{"formula": "C7H6N4Te", "sg": "P-1", "xc": "r2SCAN+D3(BJ)", "volume per atom [Å^3/atom]": 11.1}
{"formula": "V0.062Mg0.938S", "sg": "Fm-3m", "case": "configurationally random alloy", "xc": "r²SCAN", "volume per atom [Å^3/atom]": 17.5}
{"formula": "Fe2AuAl3", "sg": "P4/mmm", "xc": "r²SCAN", "volume per atom [Å^3/atom]": 13.3}
{"formula": "V2TaHfC4", "sg": "C2/m", "case": "+3% uniaxial strain along [100]", "xc": "PET-MAD-S 1.6 (machine-learned potential)", "volume per atom [Å^3/atom]": 10.5}
{"formula": "Mn3Cr", "sg": "Pm-3m", "xc": "r²SCAN", "volume per atom [Å^3/atom]": 10.7}
{"formula": "ordered V3In0.5Ga0.5", "sg": "Pm-3", "xc": "r²SCAN", "volume per atom [Å^3/atom]": 15.0}
{"formula": "Cd4MgBeSe5Te", "sg": "Cm", "xc": "HSE", "volume per atom [Å^3/atom]": 27.4}
{"formula": "Co10ZrSc", "sg": "Pmmm", "xc": "r²SCAN", "volume per atom [Å^3/atom]": 12.9}
{"formula": "CrTi2N", "sg": "R3m", "xc": "GGA-PBEsol", "volume per atom [Å^3/atom]": 12.2}
{"formula": "Mn3Rb6Cl14", "sg": "P3", "xc": "r2SCAN+U+rVV10", "volume per atom [Å^3/atom]": 31.7}
{"formula": "Ti6AlSb2", "sg": "P-62m", "xc": "r²SCAN", "volume per atom [Å^3/atom]": 18.3}
{"formula": "C6H12AgN2O8", "sg": "P-1", "case": "at 2 GPa", "xc": "r2SCAN+D3(BJ)", "volume per atom [Å^3/atom]": 8.3}
{"formula": "Ca2TiO4", "sg": "P21/c", "xc": "r²SCAN", "volume per atom [Å^3/atom]": 13.5}
{"formula": "ordered Ga0.4Al0.6P", "sg": "R3m", "case": "at 1 GPa", "xc": "GFN1-xTB (tight binding)", "volume per atom [Å^3/atom]": 21.5}
{"formula": "RuSr3LiO6", "sg": "R-3c", "xc": "r²SCAN", "volume per atom [Å^3/atom]": 13.5}
{"formula": "Pd2Zn2In", "sg": "P4/mbm", "xc": "r²SCAN", "volume per atom [Å^3/atom]": 16.1}
{"formula": "Ti2GaCu2LiO8", "sg": "Imm2", "xc": "r2SCAN+U", "volume per atom [Å^3/atom]": 10.6}
{"formula": "AlIr2NbSr", "sg": "I-4m2", "xc": "r²SCAN", "volume per atom [Å^3/atom]": 20.1}
{"formula": "AuLiCl2", "sg": "R-3m", "xc": "GGA-PBEsol", "volume per atom [Å^3/atom]": 20.8}
{"formula": "tetragonal WBaO4", "xc": "GGA-PBEsol", "volume per atom [Å^3/atom]": 16.4}
{"formula": "NaTeO2Cl", "sg": "P2_1/m", "xc": "r²SCAN", "volume per atom [Å^3/atom]": 18.3}
{"formula": "SnGa4Se7", "sg": "Pc", "lab value": "volume = 26.25 Å³/atom (293 K, diffraction)", "xc": "r²SCAN", "volume per atom [Å^3/atom]": 27.1}
{"formula": "GaBiBa2O5", "sg": "P2_1", "xc": "r2SCAN+U", "volume per atom [Å^3/atom]": 16.9}
{"formula": "Ag2Pt9Cr", "sg": "P4/mmm", "xc": "MACE-MPA-0 (machine-learned potential)", "volume per atom [Å^3/atom]": 15.6}